DFT results

- InBiS3 in #62, n-type conduction: r2SCAN with spin–orbit coupling S (600 K, doping 1e+18 cm⁻³) -524 μV K⁻¹, S (600 K, doping 1e+19 cm⁻³) -327 μV K⁻¹, S (600 K, doping 1e+20 cm⁻³) -149 μV K⁻¹, S (600 K, doping 1e+21 cm⁻³) -42 μV K⁻¹
- CsK2TeF in P4/mmm: r2SCAN+rVV10 5p-projected electron count per Te site in the occupied bands 5.3, centre of gravity of the occupied Te 5p states with respect to the top of the valence band -0.59 eV, 2p-projected electron count per F site in the occupied bands 5.8, centre of gravity of the occupied F 2p states with respect to the top of the valence band -4.29 eV
- V2ZrBa3O9 in #5: r2SCAN+U mean atoms-in-molecules (AIM) charge on Ba 1.58 e, mean atoms-in-molecules (AIM) charge on Zr 2.60 e, mean atoms-in-molecules (AIM) charge on V 2.19 e, mean atoms-in-molecules (AIM) charge on O -1.30 e
- Cr4P7O24 in #2: r2SCAN+U distance between the nearest phosphorus and oxygen atoms 1.48 angstrom, distance between the nearest chromium and oxygen atoms 1.86 angstrom
- Hf6ZnSe2 in P-62m: r2SCAN meta-GGA volume per atom 19.2 A^3/atom
- Co2HfSc2 in #15: r2SCAN meta-GGA N(EF) with SOC 0.74 per eV per atom, spin-orbit-corrected cohesive energy E_coh 4.81 eV atom⁻¹
- TlLiGeF6 in #149: HSE06+BSE Eb^exc of the direct-exciton ground state 1.524 eV, energy of the first bright exciton 4.916 eV, n_BSE(589 nm) 1.681
- LuCo(CO3)2 in R-3: r2SCAN+U shifted to the HSE06 gap long-wavelength refractive index 1.87, ε∞ 3.52, refractive index at 589 nm 1.94, double refraction at long wavelengths 0.212, Δn at 589 nm 0.239, direct absorption onset at α = 1 μm⁻¹ 2.64 eV
- hcp elemental magnesium: DFT (PBE) shear modulus (isotropic average) 18.1 GPa, E (polycrystalline average) 46.6 GPa, isotropic Poisson's ratio 0.286, C11 60.9 GPa, C12 27.5 GPa, C13 21.4 GPa [experiment: shear modulus = 17.4 GPa (300 K), Young's modulus = 45 GPa (hexagonal), Poisson's ratio = 0.28 (polycrystal, 293 K), C11 = 58.5 GPa (hcp, single crystal, 298 K), C12 = 26.2 GPa (experimental value quoted from the AIP Handbook), C13 = 21.7 GPa (single crystal, 298 K, adiabatic, ultrasonic pulse)]
- KCuPO4 (potassium copper phosphate) in #64, at 600 K: r2SCAN meta-GGA frequency at 50% cumulative lattice thermal conductivity for 100 nm grains 57 cm⁻¹, frequency at 90% cumulative lattice thermal conductivity for 100 nm grains 306 cm⁻¹
- KLi2Cu2As2 in R-3m: r2SCAN meta-GGA Re(ε) at 633 nm 5.5, optical dielectric constant (imaginary part, 633 nm) 3.5
- zinc-blende gallium(III) antimonide: rev-vdW-DF2 (remark: without LO-TO splitting) ω_max(Γ) 212 cm⁻¹ [experiment: highest zone-centre phonon = 225.6 cm⁻¹ (zinc blende, Raman scattering)]